Q: What does DD-RSH-CAM give for a Be-for-C substitution ($\mathrm{Be_{C}}$) in 4H-SiC (Wyckoff site 2a, x = 0, y = 0, z = 0.19) (remark: further charges may be stable)?
A: The transition level ε(+4/+3) measured from the VBM is 0.90 eV, the transition level ε(+4/+3) measured down from the CBM is 2.46 eV, the transition level ε(+3/+2) measured from the VBM is 1.05 eV, the transition level ε(+3/+2) measured down from the CBM is 2.30 eV, the transition level ε(+2/0) measured from the VBM is 1.22 eV and the transition level ε(+2/0) measured down from the CBM is 2.14 eV.

Task: estimate the r²SCAN result for Ta3Mn3N (I41md).
Answer: Fermi-level DOS projected onto Ta 5d orbitals (per eV per Ta atom) 0.35, Fermi-level DOS projected onto Mn 3d orbitals (per eV per Mn atom) 0.49 and Fermi-level DOS projected onto N 2p orbitals (per eV per N atom) 0.061

Task: estimate the r2SCAN+rVV10 result for BiSnAsS (Pmm2).
Answer: principal EFG component V$_{zz}$ at the As site 1.20 ×10²¹ V/m², asymmetry parameter η of the As EFG tensor 0.58, As quadrupolar coupling constant C$_{Q}$ (absolute value) 9.03 MHz, frequency of the uppermost As NQR line 4.76 MHz, principal EFG component V$_{zz}$ at the S site -1.52 ×10²¹ V/m² and asymmetry parameter η of the S EFG tensor 0.81

Task: estimate the r2SCAN+D3(BJ)-ATM result for Zn$_{3}$BeS$_{3}$Se (R3m) (remark: doubtful: it includes the strain energy of another functional's geometry).
Answer: ΔE$_{f}$ -0.99 eV atom⁻¹

Task: estimate the r2SCAN + spin-orbit coupling result for V$_{3}$ScRb$_{2}$F$_{12}$ (R$\bar{3}$m).
Answer: orbital magnetic moment of vanadium with spins along c -0.022 μB and orbital moment of V for a-axis magnetisation -0.039 μB

Experiment gives Sr2CrO4 (I4/mmm) a band gap of 0.3 eV (film, in-plane optical conductivity).
Q: What does HSE06 give for Sr2CrO4 (Pnma)?
A: The theoretical bandgap energy is 3.08 eV.

Task: estimate the PBEsol result for AlMoW$_{2}$ (Ama2).
Answer: lowest ω$_{opt}$(Γ) (< 0 if imaginary) 126.0 cm⁻¹, electron-phonon coupling constant λ 0.381 and 300 K electron mean free path 6.035 nm

As measured, CsUNbO6 (P21/c) has a volume of 18.50 Å³/atom (diffraction).
Q: What does r²SCAN give for CsUNbO6 (P21/c)?
A: The cell volume per atom is 19.0 Å3/atom.